DFT results

SrCa8Sb6 (space group R-3) was studied in r2SCAN and r2SCAN+rVV10, where its static dielectric constant equals 13.8.
Sr$_2$Cu$_2$ZnO$_2$Se$_2$ (space group I4/mmm) was studied in DFT (r2SCAN), where its static dielectric constant equals 17.2.
Within r2SCAN+U+rVV10 and HSE06, CoCl$_2$·2H$_2$O (space group C2/m) (remark: has imaginary modes) is found to have a static dielectric constant of 7.6.
LuCuOTe (space group P4/nmm) was studied in r2SCAN+D3(BJ)-ATM, where its static dielectric constant equals 18.6.
Pr3WO6Cl3 (space group P63/m) was studied in DFT (r2SCAN), where its static dielectric constant equals 16.0.
In the lab, HoMnO3 (P63cm) shows a static permittivity of 16 (single crystal, along c, capacitance bridge at 100 kHz). HoMnO3 (space group Pnma) was studied in r2SCAN+U and HSE06, where its static dielectric constant equals 17.0.
Mg2CdZn2Se5 (space group R3m) (+1.5% biaxial strain in the (0001) plane) was studied in DFT (PBEsol) (remark: doubtful), where its static dielectric constant equals 9.6.
PoAlGaSe$_4$ (space group I-4) was studied in DFT (PBEsol), where its static dielectric constant equals 15.5.
CsAs$_3$O$_8$ (space group C2/c) was studied in DFT (r2SCAN), where its static dielectric constant equals 8.4.
Within r2SCAN and r2SCAN+rVV10, Ba$_2$Sr$_2$Bi$_2$S (space group I4/mmm) is found to have a static dielectric constant of 34.0.
Within DFT (r2SCAN), CaSn$_2$O$_5$ (space group Cmcm) is found to have a static dielectric constant of 9.4.
pyrochlore yttrium dititanate (space group Fd-3m) was studied in DFT (r2SCAN), where its static dielectric constant equals 218.0.
As measured, Sr2TiO4 (I4/mmm) has a static permittivity of 37 (ceramic, microwave frequency). Within DFT (r2SCAN), Ruddlesden-Popper distrontium titanate is found to have a static dielectric constant of 59.7.
čejkaite (tetrasodium uranyl tricarbonate) (space group Cc) was studied in DFT (r2SCAN), where its static dielectric constant equals 6.9.
Al$_3$InAsSb$_3$ (space group Cm) was studied in DFT (PBEsol) (remark: doubtful), where its static dielectric constant equals 14.5.
BaAg2SiSe4 (space group I222) was studied in r2SCAN and r2SCAN+rVV10, where its static dielectric constant equals 11.6.
As measured, LaYO3 (Pnma) has a static permittivity of 29 (film, La2O3 and Y2O3 combined 1:1). lanthanum yttriate (space group P-6m2) was studied in DFT (PBEsol), where its static dielectric constant equals 14.6.
TaRhGe (space group F-43m) was studied in DFT (r2SCAN), where its static dielectric constant equals 25.0.
Within DFT (r2SCAN), Ba4ZrN4 (space group P-1) is found to have a static dielectric constant of 27.0.
CaIn$_2$SnO$_6$ (space group R3) (+0.75% biaxial strain in the (10-10) plane) was studied in DFT (r2SCAN), where its static dielectric constant equals 11.5.
As measured, ZnGa2O4 (Fd-3m) has a static permittivity of 11.3 (single crystal, capacitance). spinel ZnGa2O4 (space group Fd-3m) was studied in DFT (r2SCAN), where its static dielectric constant equals 10.5.
Within DFT (PBEsol), KRbAg$_2$ZrTe$_4$ (space group P2) (remark: doubtful) is found to have a static dielectric constant of 10.9.
Within r2SCAN+U and HSE06, Cu$_2$NiO$_3$ (space group Pmmn) is found to have a static dielectric constant of 10.6.
Sr$_2$GeP$_2$ (space group P2$_1$/c) was studied in r2SCAN and r2SCAN+rVV10, where its static dielectric constant equals 15.8.